W2As3 (C2/m) was studied in r2SCAN, where its rigidity modulus equals 85.3 GPa, its modulus of elasticity in tension equals 214 GPa, its ν equals 0.25, its ρ equals 11.3 g/cm³, its bulk modulus −V(∂P/∂V) equals 142 GPa and its universal anisotropy index A^U equals 1.0.

Within HSE06, epsilon-dititanium nitride (remark: doubtful: it includes the strain energy of another functional's geometry) is found to have a formation enthalpy of -1.4 eV/atom. When it is measured, the formation enthalpy is -397.4 kJ/mol (handbook value quoted as experimental).